DFT results

formula, space group, case, theory, result, measured
Al₀.₉₃₃B₀.₀₆₇N, P6₃mc, substitutionally disordered alloy, HSE, calculated band-gap energy (incl. SOC) 5.65 eV; calculated E_g bowing factor 3.93 eV, -
calcium iridate (CaIrO₃), P6₃22, -, r²SCAN, calculated band-gap energy (incl. SOC) 0.00 eV, "CaIrO3 (post-perovskite, Cmcm): band gap 0.34 eV (resistivity)"
BaZr₀.₅Si₀.₅(PO₄)₂, C2/m, substitutionally disordered alloy, HSE, calculated band-gap energy (incl. SOC) 6.23 eV, -
ScHf₂Ga₂, P4/mbm, -, r²SCAN, calculated band-gap energy (incl. SOC) 0.00 eV, -
Zr₅Sn, P-62m, -, r²SCAN, calculated band-gap energy (incl. SOC) 0.00 eV, -
Ni₃Sb₂, Ibam, -, HSE, calculated band-gap energy (incl. SOC) 0.00 eV, -
Zn(Ta₀.₂₅Sb₀.₇₅)₂O₆, P4₂/mnm, substitutionally disordered alloy, HSE, calculated band-gap energy (incl. SOC) 3.40 eV; calculated E_g bowing factor -1.06 eV, -
Bi2CuSnSe5, Cmc21, -, r2SCAN+rVV10, calculated band-gap energy (incl. SOC) 0.00 eV, -
AcSiBr, R-3m, -, HSE, calculated band-gap energy (incl. SOC) 0.00 eV, -
Cs23AlTh12Se36, Cm, -, HSE, calculated band-gap energy (incl. SOC) 1.68 eV; calculated density 5.24 g/cc; signed distance to the hull of all other phases (positive above) 16 meV per atom, -
MnAm₆Si₂S₁₄, P3, -, r²SCAN, calculated band-gap energy (incl. SOC) 0.00 eV, -
Zr₆RuSb₂, P-62m, -, r²SCAN, calculated band-gap energy (incl. SOC) 0.00 eV, -
Tl₂BiNpO₈, Cmmm, -, r²SCAN, calculated band-gap energy (incl. SOC) 0.00 eV, -
CaIrGa₆, P4/mmm, -, r²SCAN, calculated band-gap energy (incl. SOC) 0.00 eV, -
U₃Ta₂NbC₆, C2/m, -, r²SCAN, calculated band-gap energy (incl. SOC) 0.00 eV, -
Ni5ZnTe, P4/mmm, -, HSE, calculated band-gap energy (incl. SOC) 0.00 eV, -